Calculated properties

When intermetallic Co₂Be (space group No. 227) is calculated with DFT-r2SCAN, the calculated Eg is 0.00 eV.
We ran DFT-r2SCAN on Na6SrSb2S9 (space group R-3) and found that its calculated Eg is 1.77 eV.
We ran DFT-HSE06 on H₆Si₅O₂F₄ (space group No. 1) and found that its calculated Eg is 4.88 eV.
We ran DFT-r2SCAN on hexagonal close-packed silver (+1% biaxial strain in the (0001) plane, other dimensions held) and found that its calculated Eg is 0.00 eV. Experimentally, unstrained Ag (Fm-3m) has a band gap of 0 eV (a metal, no gap).
We ran DFT-r2SCAN on molybdenum technetium gallium germanide (MoTc₂Ga₂Ge₄) (space group No. 139) (no spin) and found that its calculated Eg is 0.00 eV.
When LaBi2O4Cl (space group P4/mmm) is calculated with G0W0 with spin-orbit coupling, the calculated Eg is 2.40 eV. In experiments on LaBi2O4Cl (P21/c), the band gap is 2.79 eV (powder, optical absorption edge).
We ran r2SCAN+rVV10 on ditellurium chloride (Te₂Cl) (space group No. 62) and found that its calculated Eg is 0.47 eV.
When cesium gallium fluoride (Cs₃GaF₆) (space group No. 12) is calculated with DFT-HSE06, the calculated Eg is 8.28 eV.
We ran rSCAN on yttrium scandium gallium nitride (YSc₄GaN₆) (space group No. 8) (on the lattice of YSc4InN6) and found that its calculated Eg is 0.78 eV.
We ran DFT-PBEsol on Si₂GeSn (space group No. 115) (-1.5% biaxial strain in the (001) plane, other dimensions held) and found that its calculated Eg is 0.18 eV.
When Ba₃Th₃Sb₂As₄ (space group No. 164) is calculated with DFT-HSE06, the calculated Eg is 0.16 eV.
When Sc2V2PtCu (space group P4/mmm) is calculated with DFT-PBEsol, the calculated Eg is 0.00 eV.